Simulation summary

crystal	space group	case	theory	remark	result	expt.
C12H21BrO3	P-1, triclinic	-	r2SCAN+rVV10	-	m*_DOS (electrons) 4.8 m₀; 300 K effective density of conduction-band states NC 2.6e+20 per cm³; energy of the next conduction band above the lowest one 0.15 eV; hole effective mass 19 m₀; m*_DOS,h 11 m₀; hole effective density of states (Nv) at room temperature 9.4e+20 per cm³	-
RbSmS2(10-14) (R-3m)/Cu2O(110) (Pn-3m)	-	-	r2SCAN+rVV10 with HSE06 band edges	4f levels left out	valence band offset Ev(RbSmS2) − Ev(Cu2O) -0.929 eV; conduction band offset Ec(RbSmS2) − Ec(Cu2O) 0.208 eV	-
In in place of Si at the interface of TiN(001) on Si(001)	-	1.35×10¹⁴ per cm²	HSE	an idealized interface; the same calculation in r2SCAN failed its lab check	total energy with the impurity replacing Si in the interior of Si minus that with it at the main interface site 1.87 eV; E(Si site, 3rd atomic layer of Si) − E(main interface site) 1.01 eV; site energy w.r.t. the main interface site (substitutional, 1st Si atomic layer) 0.00 eV	-
MgGa2Te4	I-4, tetragonal	-	derived from AMSET without the carriers' screening of phonons (r2SCAN's bands fitted to HSE06's, with spin-orbit coupling), and from the phonons' Boltzmann equation (r2SCAN+rVV10)	-	peak p-type ZT at 600 K with the lattice thermal conductivity scaled from 300 K 0.344	-
Ti3Pt3GeSi2	Imm2, orthorhombic	-	GGA-PBEsol	-	hole effective mass (harmonic mean over directions) 0.719 m₀; G_VRH 70.54 GPa; Hill Young's modulus EH 186.6 GPa; ν_VRH 0.323; longitudinal sound velocity vl (polycrystalline) 5.351 km/s	-
Zn2InGa2	I4/mmm, tetragonal	-	r²SCAN	-	CIELAB lightness L* 94; redness (a*) 0.00; b* 0.00; C*ab 0.00	-
B19 TiAu	-	-	rMS-RPBEl	doubtful	volume 17 Å3/atom	TiAu (Pm-3m): volume 17.23 Å³/atom (diffraction)
Co2Ta9S6	P-62m, hexagonal	-	r²SCAN	-	d(log moment)/d(log volume) 1.32; modulus of hydrostatic compression 137 GPa	-
DyPaPo4	Imm2, orthorhombic	-	r2SCAN+rVV10	-	mean Bader effective charge QB of Dy 1.63 e; mean Bader effective charge QB of Pa 1.64 e; mean Bader effective charge QB of Po -0.82 e	-
Na2AgAlP2	Ibam, orthorhombic	-	r2SCAN+rVV10	-	density 3.47 g/cm3; energy relative to competing phases -8 meV per atom; E_coh per atom 3.25 eV/atom	-
Pd2GeSi	Fm-3m, cubic	-	SCAN+rVV10	-	N(E) within ~0.2 eV of EF 0.352 states/eV per atom; average Fermi velocity 8.969 10⁵ m/s	-
Mg2Rh3Sb2	R3m	-	r²SCAN	-	hyperbolic spectral bandwidth Δ(ħω) 0.00 eV; average interband ε₂ between 800 and 2500 nm 29	-
LaIrSn3	I4mm	-	r²SCAN	-	average volume of lanthanum atoms by Bader partitioning 24.7 Å3; average volume of iridium atoms by Bader partitioning 26.7 Å3; average volume of tin atoms by Bader partitioning 25.0 Å3	-
LaZn2Al3	P6/mmm, hexagonal	-	r²SCAN	-	absorptive part of the interband relative permittivity at 3 eV 16; absorptive part of the interband relative permittivity at 5 eV 6.5	-
Nb3Ni	Cmmm	-	r²SCAN	-	principal EFG component Vzz at the Ni site -1.83 ×10²¹ V/m²; asymmetry parameter of the electric field gradient at Ni 0.86; Ni quadrupolar coupling magnitude 7.16 MHz; highest NQR transition frequency for Ni 4.00 MHz	-
In7P3As4	R3m, rhombohedral	-	PET-OMAD-S (machine-learned potential)	-	E_f -0.2 eV/atom	-